Q: What does rVV10 give for CdSnS$_{3}$ in No. 148?
A: The elastic tensor component C$_{44}$ is 6.11 GPa and the Voigt-Reuss-Hill Poisson ratio ν$_{VRH}$ is 0.402.

Task: estimate the r²SCAN result for iodine substituting for tellurium (next to 1 Ag and 2 In) in AgIn$_{5}$Te$_{8}$ in No. 111 (substituted fraction x = 1/16).
Answer: substitution energy E$_{sub}$ 0.3 eV

Q: What does r²SCAN give for pyrochlore Y$_{2}$Ru$_{2}$O$_{7}$ (110)?
A: The surface energy γ is 1.5 J m⁻².

Task: estimate the r²SCAN result for B3 ZnO (under biaxial strain of +0.8% in the (110) plane).
Answer: mean atomic volume 12 Å³ per atom
When unstrained ZnO (P63mc) is measured, the volume is 11.90 Å³/atom (298 K, diffraction).